Calculated properties

## rhombohedral Rb3LiSb4O12 (R3)
DFT-r2SCAN results
density: 4.72 g/cm³
energy above competing phases: 25 meV/atom
cohesive energy: 4.15 eV/atom

## tetragonal Li5LuS4 (P-42m)
DFT-HSE06 results
computed least direct gap: 4.40 eV

## rhombohedral LiBiO3 (R-3c), (11-20) facet, 10.9 Å thick layer
HSE06@PBE results
computed band gap: 1.09 eV
measured: bulk LiBiO3 (Pccn): optical gap 1.7 eV (diffuse reflectance)

## rhombohedral ordered Cd0.5Hg0.5Se (R3m)
DFT-r2SCAN results
lowest optical phonon at the zone centre (negative if imaginary): 24.39 cm⁻¹

## CuTeCl (C2)
DFT-HSE06 results
computed band gap: 1.49 eV
measured: CuTeCl (I41/amd): optical gap 1.4 eV (single crystal, 298 K, spectral reflectance)

## monoclinic PdSnF8 (C2/m)
DD-r²SCANH with spin-orbit coupling results
computed band gap: 4.71 eV

## tetragonal ordered Ge0.5Si0.5O2 (I4_1md)
DFT-r2SCAN results
volume: 8.5 Å³ per atom

## monoclinic RuPSe (P2_1/c)
DFT-PBEsol results
density: 7.21 g/cm³
measured: density 7.14 g/cm³ (arsenopyrite type, 298 K, X-ray density)

## monoclinic Hf3Zr3CN5 (P2/m), neutral Zr vacancy defect (next to 6 N), 24-atom host supercell
DFT-PBEsol results
density of states within about 0.4 eV of the Fermi level: 0.213 states/eV per atom

## antifluorite Rb2S (Fm-3m), (110)-plane biaxial strain: +2.4%, cell clamped out of plane
PET-OMat-S (machine-learned potential) results
energy relative to the unstrained cell: 4.998 meV/atom
mean in-plane stress, positive in tension: 0.776 GPa

## trigonal TiNbSi (P3m1)
vdW-DF-cx results
volume: 17.0 Å³ per atom

## hexagonal KCaP (P6_3/mmc)
r²SCAN+rVV10 results
computed band gap: 1.33 eV

## trigonal CuScSe2 (P3m1)
DFT-HSE06 results
computed band gap: 1.56 eV

## orthorhombic ordered Zr0.25Ti0.75Si (Cmc2_1)
DFT-PBE results
density of states within about 0.4 eV of the Fermi level: 0.409 states/eV per atom

## orthorhombic HfFeSi (Pnma)
DFT-PBEsol results
elastic Debye temperature: 436.8 K

## rhombohedral Li2PrIBr2 (R3m)
r²SCAN+rVV10 results
remark: 4f moments left out
net magnetic moment: 0.00 μB per atom

## orthorhombic Li2BaAs2 (Immm)
HSEsol results
computed band gap: 0.00 eV

## cubic HfPd2Li (Fm-3m)
DFT-r2SCAN results
density of states within about 0.2 eV of the Fermi level: 0.562 states/eV per atom
mean Fermi velocity: 6.339 10⁵ m/s

## cubic ScPt3H (Pm-3m)
DFT-r2SCAN results
net magnetic moment: 0.00 μB per atom

## orthorhombic BiBr2F (Cmcm)
DFT-r2SCAN results
electronic permittivity: 5.88

## trigonal HfTaC (P3m1), lattice fixed to that of HfMoC
DFT-PBE results
computed band gap: 0.00 eV

## TiMn2Co4Si (P4/mmm)
DFT-r2SCAN results
density: 7.52 g/cm³
energy above competing phases: 20 meV/atom
cohesive energy: 4.75 eV/atom
states at Fermi level: 0.23 per eV per atom

## tetragonal Sr2ZnN2 (I4/mmm), substitutional Al on the Zn site, 1-in-5 replacement
revPBE+D3(BJ) results
net spin moment of the cell: 0.925 μB
largest spin moment on one atom: 0.055 μB

## orthorhombic NbOBr2F (Imm2)
r²SCAN+D4 results
density: 3.89 g/cm³

## orthorhombic Cs2(N3)(OH) (Pnma)
DFT-r2SCAN results
formation energy: -0.69 eV per atom

## tetragonal BaRhBi3 (I4mm)
DFT-PBE results
formation energy: -0.44 eV per atom

## PtTl2Bi2 (P4bm)
r²SCAN+rVV10 results
volume: 27.3 Å³ per atom

## tetragonal V2Os5AlB2 (P4/mbm)
DFT-PBE results
density: 14.65 g/cm³
cohesive energy: 7.16 eV/atom
states at Fermi level: 0.63 per eV per atom

## MnVSb2Br2 (Pm)
DFT-PBEsol results
net magnetic moment: 0.69 μB per atom

## A15 Nb3Au
DFT-PBE results
volume: 17.9 Å³ per atom
measured: volume 17.66 Å³/atom (diffraction)

## cubic perovskite RbMgF3 (Pm-3m)
WC results
formation energy: -3.26 eV per atom

## orthorhombic Li8TiGeO8 (Amm2)
DFT-r2SCAN results
remark: doubtful
hole mass (harmonic mean over directions): 2.379 m_e